La3SbO3 in C2/m, Sb-site Te, at the allowed chemical potentials that minimize its formation energy; r²SCAN with HSE06 band edges; formation energy with Fermi level in mid gap 0.53 eV
ilmenite-type NbLiO3, Li-site Ga, 1 out of 8; HSE06; computed widest gap near the Fermi level 3.108 eV; computed gap between filled and empty levels 2.412 eV; vs experiment: undoped NbLiO3 (R3c): optical gap = 3.91 eV (UV absorption edge at an absorption coefficient of 20 cm-1)
UBi2Tl2S6 in C2/m; r²SCAN+rVV10 shifted to the HSE06 gap; computed onset above band gap 0.16 eV; onset of direct absorption at 10 per μm 3.58 eV; direct absorption at 589 nm 0.00 per μm; efficiency of an ideal solar cell 0.5 μm thick by direct absorption 9.9 %
LaIrO5 in P-1; r2SCAN; volume 14.7 Å³/atom
TiNaCs2F6 in C2/m; HSE06; computed least direct gap 3.24 eV
FeIrP in F-43m; r2SCAN; formation energy -0.30 eV/atom
AlPd3Y2 in P6_3/mmc; r2SCAN; interband ε2 (0.5 eV) 47; interband ε2 (0.75 eV) 30; interband ε2 (1 eV) 32; interband ε2 (1.25 eV) 32; interband ε2 (1.5 eV) 27; interband ε2 (2 eV) 21
ScPbCsCl6 in P312; r²SCAN+rVV10; distance to the next valence band 0.69 eV
CrCuTe4 in P2/m; r2SCAN; density 6.410 g/cm³; mean distance to the nearest neighbour 2.655 Å; lattice constant a 5.645 Å; lattice constant b 3.970 Å; lattice constant c 7.238 Å; β of the conventional cell 91.26 °
GaIn3Se2S2 in R3m; HSE06+D3(BJ) (remark: without LO-TO splitting); highest zone-center phonon frequency 302 cm-1
Pd4CaP3 in P4/mmm; r2SCAN; interband ε2 (0.5 eV) 39; interband ε2 (0.75 eV) 30; interband ε2 (1 eV) 21; interband ε2 (1.25 eV) 14; interband ε2 (1.5 eV) 12; interband ε2 (2 eV) 8.3
CoCs3Cl5 in I4/mcm; r²SCAN+U+rVV10 and HSE06; static dielectric constant 5.5
Ti2ZrSe6 in P-3m1, uniaxially strained by -2.4% along [1-100]; r²SCAN+D3(BJ); lowest optical phonon at the zone centre (negative if imaginary) 23.71 cm⁻¹
CuAlTeSe in Cc; r2SCAN; nearest neighbours (Al–Se) 2.42 Å; nearest neighbours (Cu–Se) 2.43 Å; nearest neighbours (Cu–Te) 2.57 Å
Na2NpSnSe4 in P2/m; r²SCAN+rVV10; electron mass (along b) 3.3 m_e; electron mass (at 11° from c) 4.6 m_e; electron mass (at 11° from the normal to the bc plane) 44 m_e
Ti2Zn3Ga3 in Pmmm; r2SCAN; bulk modulus 118 GPa
Zr2Co2Ga in Immm; r2SCAN; Curie temperature 224 K; mean field temperature 469 K; Curie Weiss temperature 469 K; magnon bandwidth 572 meV
FeSb3O6 in Pc; r²SCAN+U+rVV10; largest atomic moment 3.84 μB; magnetisation 0.00 T; lead of parallel spins over the best other order -253 meV per magnetic atom
CrTbTeO6 in P-31c; HSE06 (remark: 4f levels left out); computed band gap 4.48 eV
KSnCl2F in P21/m; r²SCAN+rVV10; nearest neighbours (Sn–F) 2.05 Å; nearest neighbours (K–F) 2.68 Å; nearest neighbours (Sn–Cl) 2.79 Å
PdCuAsO6 in P-31c; r2SCAN; resistivity times mean free path along worst axis 68.2 ×10⁻¹⁶ Ω m²; spin polarisation of current -100 %
In6Pd5 in Immm; r2SCAN (remark: metallic, and in good metals electrons carry most of the heat); bulk over shear modulus 3.11; longitudinal sound speed 4.08 km/s; transverse sound speed 1.94 km/s; mean sound speed 2.18 km/s; Debye temperature 245 K; minimum lattice thermal conductivity 0.63 W/(m K)
BiRhLa3(103) in Pnma; r²SCAN+rVV10; surface energy 0.91 J/m2
Pu2LaN4 in Cmc2_1; r2SCAN; electrons per atom (filled shells, Pu 5f) 5.0; band centre from the valence band top (filled shells, Pu 5f) -1.29 eV; electrons per atom (filled shells, N 2p) 3.7; band centre from the valence band top (filled shells, N 2p) -2.57 eV